r²SCAN+U predicts that RhNi2Ag3O6 (C2/m, No. 12) has a formation enthalpy of -0.7 eV/atom.

r²SCAN+rVV10 gives C6H18Cl2N6Pt (P21/c) a N–H nearest-neighbor distance of 1.01 Å, a C–H nearest-neighbor distance of 1.09 Å, a C–N nearest-neighbor distance of 1.32 Å, a Pt–N nearest-neighbor distance of 2.02 Å and a Pt–Cl nearest-neighbor distance of 2.30 Å.

r²SCAN gives Rh3MgSc2 (P-3m1, No. 164) an average volume per atom of 16 A^3/atom.

r²SCAN gives TiMnFeBe (F-43m) a formation enthalpy of -0.1 eV/atom.

LDA predicts that C14H10Al2Cl4O4 (P-1, No. 2) has an average volume per atom of 12 A^3/atom. Experiment gives it a volume of 13.42 Å³/atom (100 K, diffraction).

r²SCAN gives Ba3Mg3In8 (Immm) a PDOS(E_F) of barium 5d orbitals per eV per atom of Ba of 0.35, a PDOS(E_F) of indium 5s orbitals per eV per atom of In of 0.048 and a PDOS(E_F) of indium 5p orbitals per eV per atom of In of 0.28.

r²SCAN predicts that Mg2Pd6H (Fm-3m) has an average volume per atom of 14 A^3/atom.

r²SCAN+SOC gives p-type transport in Au2CaF12 (P-4m2, No. 115) a Seebeck coefficient S at T = 300 K and doping concentration 1e+18 cm⁻³ of 701 uV/K, a Seebeck coefficient S at T = 300 K and doping concentration 1e+19 cm⁻³ of 504 uV/K, a Seebeck coefficient S at T = 300 K and doping concentration 1e+20 cm⁻³ of 309 uV/K and a Seebeck coefficient S at T = 300 K and doping concentration 1e+21 cm⁻³ of 139 uV/K.

r²SCAN+rVV10 gives LiO8 (R-3m, No. 166) a centroid of the phonon DOS of 371 cm^-1, a Debye temperature from the mean phonon frequency of 712 K, a largest frequency gap in the phonon band structure of 877 cm^-1, a zero-point energy correction of 69.0 meV/atom and a constant-volume specific heat (Cv, 298 K) of 1.32 J/(g K).

HSE gives Sn2Sb2Te5 (P-3m1) a calculated direct band gap of 0.44 eV, a calculated band-gap energy (incl. SOC) of 0.12 eV and a calculated direct gap E_g,dir with spin-orbit coupling included of 0.12 eV.

r²SCAN+rVV10 gives tetragonal ZnAl2Se4(100) grown on hexagonal GaN(11-20) a work of separation of 0.35 J/m², a shortest film–substrate distance of 2.60 Å and a dipole-induced potential shift at the interface of -0.97 eV.

r²SCAN+rVV10 gives a random alloy of Ta0.25W0.75Se2 (P63/mmc) an enthalpy of mixing of 7.0 meV/atom, a regular-solution interaction parameter of 0.112 eV per shared site, a net spin magnetic moment per atom of 0.00 μB per atom, a density of 9.00 g/cc and a relative volume deviation from Vegard's law of -0.7 %.